Computed values

Q: What does r2SCAN, harmonic give for Ba$_{3}$Ti$_{2}$O$_{7}$ (#42)?
A: The ratio of the frequencies just above and just below the lowest phonon gap in r2SCAN (1 for a gapless spectrum) is 1.06, the zero-point energy (r2SCAN) is 54.9 meV/atom and the vibrational entropy S$_{vib}$ at 298 K (r2SCAN) is 278 J/(mol K).

Q: What does PBEsol+DMFT at 600 K, paramagnetic give for cubic SrVO3 (Pm-3m) (double counting: following, bands: pbesol, kelvin: 600)?
A: The band gap of the paramagnetic state from DMFT is 0.0 eV, the m*/m$_{band}$ (DMFT) is 1.63, the DMFT Sommerfeld coefficient C$_{el}$/T per formula unit is 7.6 mJ/(mol K²), the largest long-lived local moment of the paramagnet along a single axis from dynamical mean-field theory is 0.38 μ_B and the largest unscreened (instantaneous) local moment along one axis within DMFT is 1.57 μ_B.
Experiment gives SrVO3 (Pm-3m) a Sommerfeld coefficient of 8.2 mJ/(mol K²) (from about 0.5 to 20 K, by heat-pulse calorimetry, on a polycrystal).

Q: What does r2SCAN+rVV10 give for Tl$_{3}$Sc$_{2}$CrTe$_{6}$ (#12)?
A: The energy above hull (E$_{hull}$) is 23 meV/atom, the energy of cohesion is 3.69 eV/atom, the Fermi-level density of states is 0.11 per eV per atom, the Sommerfeld parameter γ from the bare DOS at E$_{F}$ is 3.1 mJ/(mol K²), the density is 6.97 g/cc and the energy of formation including the spin-orbit interaction is -0.804 eV/atom.

Q: What does r2SCAN give for Ta$_{4}$Co$_{3}$ (#191)?
A: The energy above hull (E$_{hull}$) is 100 meV/atom, the energy of cohesion is 6.67 eV/atom, the Fermi-level density of states is 1.01 per eV per atom, the Sommerfeld parameter γ from the bare DOS at E$_{F}$ is 16.59 mJ/(mol K²), the density is 14.64 g/cc and the energy of formation including the spin-orbit interaction is -0.100 eV/atom.

Task: estimate the r2SCAN result for ScMgRh$_{4}$Ga$_{2}$ (#123).
Answer: energy above hull (E$_{hull}$) 0.0 meV/atom, energy of cohesion 5.04 eV/atom, Fermi-level density of states 0.22 per eV per atom, Sommerfeld parameter γ from the bare DOS at E$_{F}$ 4.08 mJ/(mol K²) and density 8.99 g/cc

Q: What does r2SCAN+rVV10 give for monoclinic sodium yttrium chloride (Na3YCl6) (#14)?
A: The constant-volume heat capacity at 50 K is 93 J/(mol K), the constant-volume heat capacity at 100 K is 172 J/(mol K), the constant-volume heat capacity at 200 K is 224 J/(mol K), the constant-volume heat capacity at 298 K is 237 J/(mol K), the constant-volume heat capacity at 600 K is 246 J/(mol K) and the constant-volume heat capacity at 1000 K is 248 J/(mol K).

Q: What does r2SCAN+rVV10, quasi-harmonic to first order, at constant pressure, with the electrons' part, if any give for lithium carbide (Li2C2) (#71)?
A: The r2SCAN-calculated heat capacity Cp at room temperature is 77.2 J/(mol K).
Experimentally, Li2C2 (Immm) has a heat capacity of 17 cal/(mol K).

Q: What does r2SCAN give for Ca$_{2}$GaRuO$_{6}$ (#14)?
A: The constant-volume heat capacity at 50 K is 20 J/(mol K), the constant-volume heat capacity at 100 K is 74 J/(mol K), the constant-volume heat capacity at 200 K is 156 J/(mol K), the constant-volume heat capacity at 298 K is 195 J/(mol K), the constant-volume heat capacity at 600 K is 233 J/(mol K) and the constant-volume heat capacity at 1000 K is 243 J/(mol K).

Task: estimate the r2SCAN result for melt-quenched amorphous Zr$_{0.31}$Cu$_{0.27}$Mo$_{0.26}$N$_{0.16}$ (remark: a learned potential made the glass).
Answer: vibrational entropy (300 K) 3.68 k_B per atom and ZPE 39.2 meV/atom

Q: What does r2SCAN+rVV10 give for melt-quenched amorphous B$_{0.71}$N$_{0.29}$ (2.458 g/cc) (remark: a learned potential made the glass)?
A: The vibrational entropy (300 K) is 0.833 k_B per atom and the ZPE is 135 meV/atom.

Q: What does r2SCAN give for Ba2Zn2GeSi (P4mm)?
A: The energy above hull (E$_{hull}$) is 55 meV/atom, the energy of cohesion is 3.07 eV/atom, the Fermi-level density of states is 0.11 per eV per atom, the Sommerfeld parameter γ from the bare DOS at E$_{F}$ is 1.56 mJ/(mol K²) and the density is 5.37 g/cc.

Task: estimate the r2SCAN result for tetragonal cesium azide (CsN3).
Answer: 50 K vibrational entropy 27.6 J/(mol K), 100 K vibrational entropy 61.2 J/(mol K), 200 K vibrational entropy 104.4 J/(mol K), 298 K vibrational entropy 132.4 J/(mol K), 600 K vibrational entropy 187.6 J/(mol K) and 1000 K vibrational entropy 232.8 J/(mol K)
As measured, CsN3 (I4/mcm) has a standard entropy of 134 J/(mol K) (tetragonal).